{"formula": "FeAlO3", "sg": "Pna21", "xc": "r2SCAN+U and HSE06", "stiffness coefficient c44 [GPa]": 92.7, "stiffness coefficient c55 [GPa]": 75.3, "stiffness coefficient c66 [GPa]": 110}
{"formula": "Sb₃AsS₆", "sg": "Pmc2₁", "xc": "at 0 K, r2SCAN+rVV10", "largest clamped electro-optic coefficient [pm/V]": 35.42, "largest product of refractive index cubed and clamped Pockels coefficient [pm/V]": 1296.8, "maximum clamped electro-optic figure of merit n³r/ε (ε along the field) [pm/V]": 14.95}
{"formula": "alpha-quartz-type boron arsenate", "case": "Si_As", "xc": "r2SCAN with HSE06 band edges", "remark": "further charges may be stable", "number of unpaired electrons in the 0 charge state": 1, "number of unpaired electrons in the -1 charge state": 0.00}
{"formula": "AgCuGa₂Te₂Se₂", "sg": "C2", "case": "n-type conduction", "xc": "r2SCAN+SOC", "remark": "The undoped crystal's own electrons and holes change the coefficient by 10 μV/K or more up to 10¹⁸ per cm³ at 900 K, and the second set's often at heavier doping and lower temperature too. Those values hang on the gap, and on giving electrons and holes the same relaxation time. r2SCAN usually makes a gap too narrow. HSE06 gives these bands a gap of 1.07 eV", "Seebeck coefficient α for a doping density of 1e+18/cm³ at 300 K [μV/K]": -182, "Seebeck coefficient α for a doping density of 1e+19/cm³ at 300 K [μV/K]": -61, "Seebeck coefficient α for a doping density of 1e+20/cm³ at 300 K [μV/K]": -38}
{"formula": "LiF₂H", "sg": "R3̄m", "case": "(112̄0) in-plane biaxial strain of +3%", "xc": "DFT-PBEsol", "remark": "without LO-TO splitting", "highest phonon wavenumber at q = 0 (without LO–TO splitting) [cm⁻¹]": 1780}
{"formula": "calcium europium tantalum oxide (CaEu₂TaO₆)", "sg": "P2₁/c", "xc": "DFT-r2SCAN", "O 2p PDOS per atom integrated over occupied states": 5.0, "band center ε_2p − EF of occupied O states [eV]": -3.97}
{"formula": "LuNi₄Au intermetallic", "sg": "F4̄3m", "xc": "DFT-r2SCAN", "interband imaginary permittivity ε″ at 0.5 eV": 71, "interband imaginary permittivity ε″ at 0.75 eV": 54, "interband imaginary permittivity ε″ at 1 eV": 58, "interband imaginary permittivity ε″ at 1.25 eV": 41, "interband imaginary permittivity ε″ at 1.5 eV": 38, "interband imaginary permittivity ε″ at 2 eV": 23}
{"formula": "strontium gold silicide (SrAu₆Si)", "sg": "R3̄m", "xc": "DFT-r2SCAN", "DOS at the Fermi level [per eV per atom]": 0.38}
{"formula": "silver magnesium oxide (Ag₂MgO₄)", "sg": "I4₁/a", "case": "n-type conduction", "xc": "r2SCAN+SOC", "remark": "The undoped crystal's own electrons and holes change the coefficient by 10 μV/K or more up to 10¹⁸ per cm³ at 900 K, and the second set's often at heavier doping and lower temperature too. Those values hang on the gap, and on giving electrons and holes the same relaxation time. r2SCAN usually makes a gap too narrow", "maximum power factor divided by relaxation time at 300 K [×10¹⁰ W/(m K² s)]": 5.8, "maximum power factor divided by relaxation time at 600 K [×10¹⁰ W/(m K² s)]": 18, "maximum power factor divided by relaxation time at 900 K [×10¹⁰ W/(m K² s)]": 29}
{"formula": "rhombohedral LaAlO3", "sg": "R-3c", "case": "F on O's site next to Si on Al's site", "xc": "DFT-r2SCAN", "pairing energy (F_O• + Si_Al• → (F_O-Si_Al)••, positive means attraction) [eV]": -0.26}
{"formula": "amorphous 78.3HfO₂–15.9TiO₂–5.8Sc₂O₃ (mol%)", "xc": "r2SCAN+rVV10", "remark": "a learned potential made the glass", "optical relative permittivity ε_opt": 4.54, "ε_static": 20.9}
{"formula": "SrCr₂(P₂O₇)₂", "sg": "P1̄", "case": "(001)-oriented surface, terminated by a half layer of SrCr, with O beneath", "xc": "r2SCAN+U", "local moment on the chromium atoms nearest the surface [μB]": 2.30}
{"formula": "gray tin (elemental tin)", "case": "Co_Sn, sublattice concentration 1/32", "xc": "DFT-HSE06", "remark": "doubtful: it includes the strain energy of another functional's geometry", "substitution energy E_sub [eV]": 1.62}
{"formula": "LiSrGdSe3", "sg": "C2/m", "xc": "r2SCAN+rVV10", "avg. spin mag. moment per Gd (own + induced) [μB]": 7}
{"formula": "Cs2Au2SnS4", "sg": "Fddd", "case": "at 300 K", "xc": "r2SCAN+rVV10", "phonon thermal conductivity [W/m·K]": 0.71, "isotopically pure lattice thermal conductivity [W/m·K]": 0.72, "lattice thermal conductivity including grain-boundary scattering (100 nm grains) [W/m·K]": 0.59, "phononic thermal diffusivity [mm²/s]": 0.54, "CV [MJ/(m³ K)]": 1.31, "Cv-weighted anharmonic phonon linewidth as % of frequency": 2.6}
{"formula": "HT-TiPtGe", "sg": "Pnma", "xc": "DFT-r2SCAN", "mass per unit volume [g/cc]": 11.21, "avg. NN distance rNN [angstrom]": 2.517, "cell parameter a [angstrom]": 6.409, "lattice parameter b [angstrom]": 3.882, "cell parameter along the c axis [angstrom]": 7.519, "mean Pt-site bond distance (CN = 12) [angstrom]": 2.805, "experiment": "a = 6.381 Å (powder XRD, on the paper's own axes)"}
{"formula": "ordered Mg₀.₅Zn₀.₅S", "sg": "Cm", "xc": "DFT-r2SCAN", "shear modulus [GPa]": 26.6, "Young's modulus [GPa]": 70.7, "ν": 0.33, "mass per unit volume [g/cc]": 3.03, "bulk modulus [GPa]": 68.3, "elastic anisotropy index Aᵁ": 1.1}
{"formula": "C₂₄H₂₂Mn₃N₂₈", "sg": "C2", "xc": "r2SCAN+rVV10", "Bader volume averaged over Mn sites [Å3]": 10.1, "Bader volume averaged over C sites [Å3]": 10.4, "Bader volume averaged over N sites [Å3]": 14.2, "Bader volume averaged over H sites [Å3]": 5.5}
{"formula": "NaTl2YBr6", "sg": "P21/c", "xc": "r2SCAN+rVV10", "hull distance [meV atom⁻¹]": 13, "E_coh per atom [eV/atom]": 3.52, "mass per unit volume [g/cc]": 5.17, "formation energy with SOC [eV/atom]": -1.577}
{"formula": "junction between BiScO₃ and Sr₀.₅Ca₀.₅TiO₃, strained to AgNbO₃ (001)", "xc": "a dielectric-dependent hybrid+SOC", "valence-band edge of BiScO₃ above that of Sr₀.₅Ca₀.₅TiO₃ [eV]": 0.763, "theoretical Eg(BiScO₃) [eV]": 3.61, "theoretical Eg(Sr₀.₅Ca₀.₅TiO₃) [eV]": 3.63}
{"formula": "Li₇Pt₂Ag₉Sn₆ intermetallic", "sg": "Pmm2", "xc": "DFT-r2SCAN", "ΔEf [eV/atom]": -0.31}
{"formula": "Ni3RuPt12", "sg": "P4/mmm", "xc": "DFT-r2SCAN", "unscreened plasma frequency [eV]": 4.76, "square root of the mean-square Fermi velocity [×10⁵ m/s]": 3.20, "bulk resistivity × electron mean free path [×10⁻¹⁶ Ω m²]": 8.31, "lowest plasma frequency ωp [eV]": 4.15, "largest principal value of ωp [eV]": 5.04, "ρ0λ along the best axis [×10⁻¹⁶ Ω m²]": 7.32}
{"formula": "Li₃GaGeO₅", "sg": "Pna2₁", "xc": "DFT-r2SCAN", "c-axis electron effective mass [m_0]": 0.46, "me* along a [m_0]": 0.49, "me* along b [m_0]": 0.55}
{"formula": "barium tin bismuth oxide (Ba₇SnBi₂O₂)", "sg": "I4/mmm", "case": "(103)-oriented surface, terminated by a half layer of Sn, with Ba beneath", "xc": "r2SCAN+rVV10", "vacuum work function [eV]": 2.17}